Simulation summary

Task: estimate the r2SCAN+U result for rhombohedral Mg8Mn3O11 (space group R-3m, rhombohedral).
Answer: largest atomic moment 4.24 μB, magnetisation 0.00 T and lead of parallel spins over the best other order -48 meV per magnetic atom

Q: What does r2SCAN+rVV10 give for Sc2CoAgSn2 (space group Pmc21)?
A: The largest atomic moment is 1.58 μB, the magnetisation is 0.00 T, the size of the spin polarisation at Fermi level is 0.00 % and the lead of parallel spins over the best other order is -23 meV per magnetic atom.

Task: estimate the HSE06 hybrid DFT result for rhombohedral Rb2MnSn3O8 (space group R3m, rhombohedral).
Answer: largest atomic moment 4.18 μB, magnetisation 0.00 T and lead of parallel spins over the best other order -2 meV per magnetic atom

Task: estimate the r2SCAN+U result for monoclinic AgFe4F14 (space group P21/c, monoclinic).
Answer: largest atomic moment 4.09 μB, magnetisation 0.00 T and lead of parallel spins over the best other order -102 meV per magnetic atom

Q: What does r2SCAN+U give for CrVF8 (space group P21/c)?
A: The largest atomic moment is 2.37 μB, the magnetisation is 0.00 T and the lead of parallel spins over the best other order is -8 meV per magnetic atom.

Task: estimate the r2SCAN meta-GGA result for tetragonal CuBe3S4 (space group I-42m, tetragonal).
Answer: largest atomic moment 0.29 μB, magnetisation 0.00 T, size of the spin polarisation at Fermi level 0.00 % and lead of parallel spins over the best other order -8 meV per magnetic atom

Q: What does r2SCAN+U give for Hg2CoMoO6 (space group P-1)?
A: The largest atomic moment is 2.54 μB, the magnetisation is 0.00 T and the lead of parallel spins over the best other order is -4 meV per magnetic atom.

Task: estimate the r2SCAN meta-GGA result for monoclinic Co4Sn5 (space group C2/m, monoclinic).
Answer: largest atomic moment 1.57 μB, magnetisation 0.00 T, size of the spin polarisation at Fermi level 0.00 % and lead of parallel spins over the best other order -5 meV per magnetic atom

Task: estimate the r2SCAN meta-GGA result for orthorhombic Ca2BiMnTe4 (space group Imma, orthorhombic) (remark: the magnetic order is undecided).
Answer: largest atomic moment 4.60 μB, magnetisation 0.00 T, size of the spin polarisation at Fermi level 0.00 % and lead of parallel spins over the best other order -3 meV per magnetic atom

Q: What does r2SCAN+U give for CsVF3 (space group P63mc)?
A: The largest atomic moment is 2.31 μB, the magnetisation is 0.00 T and the lead of parallel spins over the best other order is -55 meV per magnetic atom.

Q: What does r2SCAN meta-GGA give for tetragonal Ti5In4Ga (space group P4/mmm, tetragonal)?
A: The largest atomic moment is 0.91 μB, the magnetisation is 0.00 T, the size of the spin polarisation at Fermi level is 0.00 % and the lead of parallel spins over the best other order is -7 meV per magnetic atom.

Task: estimate the r2SCAN+rVV10 result for RuIn15Ga16Sb32 (space group C2) (remark: the magnetic order is undecided).
Answer: largest atomic moment 0.47 μB, magnetisation 0.00 T and lead of parallel spins over the best other order -3 meV per magnetic atom

Task: estimate the r2SCAN+rVV10 result for triclinic FeIn24Si11S36 (space group P1, triclinic) (remark: the magnetic order is undecided).
Answer: largest atomic moment 3.25 μB, magnetisation 0.03 T and lead of parallel spins over the best other order 0.0 meV per magnetic atom

Q: What does r2SCAN+U give for Cu3WO5 (space group Pma2)?
A: The largest atomic moment is 0.60 μB, the magnetisation is 0.00 T, the size of the spin polarisation at Fermi level is 1 % and the lead of parallel spins over the best other order is -6 meV per magnetic atom.

Q: What does r2SCAN meta-GGA give for C14 TaMn2?
A: The largest atomic moment is 2.76 μB, the magnetisation is 0.00 T, the size of the spin polarisation at Fermi level is 0.00 % and the lead of parallel spins over the best other order is -89 meV per magnetic atom.

Task: estimate the r2SCAN meta-GGA result for monoclinic AgCr(SO4)2 (space group C2/m, monoclinic).
Answer: largest atomic moment 2.40 μB, magnetisation 0.00 T and lead of parallel spins over the best other order -4 meV per magnetic atom

Q: What does r2SCAN+rVV10 give for monoclinic manganese(III) oxychloride (space group P21/m, monoclinic)?
A: The largest atomic moment is 3.23 μB, the magnetisation is 0.00 T and the lead of parallel spins over the best other order is -51 meV per magnetic atom.

Task: estimate the r2SCAN+rVV10 result for Ir2AsO5 (space group C2/m).
Answer: largest atomic moment 0.28 μB, magnetisation 0.00 T and lead of parallel spins over the best other order -30 meV per magnetic atom

Task: estimate the r2SCAN meta-GGA result for Hf2Ti3Ga4 (space group Cmcm) (remark: the magnetic order is undecided).
Answer: largest atomic moment 0.78 μB, magnetisation 0.00 T, size of the spin polarisation at Fermi level 0.00 % and lead of parallel spins over the best other order -3 meV per magnetic atom

Q: What does r2SCAN meta-GGA give for hexagonal Y3Mg (space group P63/mmc, hexagonal) (remark: the magnetic order is undecided)?
A: The largest atomic moment is 0.24 μB and the size of the spin polarisation at Fermi level is 0.00 %.

Q: What does r2SCAN meta-GGA give for monoclinic ZnVO3 (space group Cc, monoclinic)?
A: The largest atomic moment is 0.77 μB, the magnetisation is 0.23 T and the lead of parallel spins over the best other order is 11 meV per magnetic atom.

Experimentally, Cd2Os2O7 (Fd-3m) has an ordered moment of 0.59 μB (for Os, by neutron diffraction).
Q: What does r2SCAN meta-GGA give for pyrochlore cadmium osmate?
A: The largest atomic moment is 1.07 μB, the magnetisation is 0.00 T and the lead of parallel spins over the best other order is -218 meV per magnetic atom.

Task: estimate the r2SCAN meta-GGA result for orthorhombic Ti6RhGa5 (space group Immm, orthorhombic) (remark: the magnetic order is undecided).
Answer: largest atomic moment 0.56 μB, magnetisation 0.00 T, size of the spin polarisation at Fermi level 0.00 % and lead of parallel spins over the best other order -7 meV per magnetic atom

Q: What does r2SCAN+U give for monoclinic CoSnTa2O8 (space group C2/c, monoclinic)?
A: The largest atomic moment is 2.63 μB, the magnetisation is 0.00 T and the lead of parallel spins over the best other order is -1 meV per magnetic atom.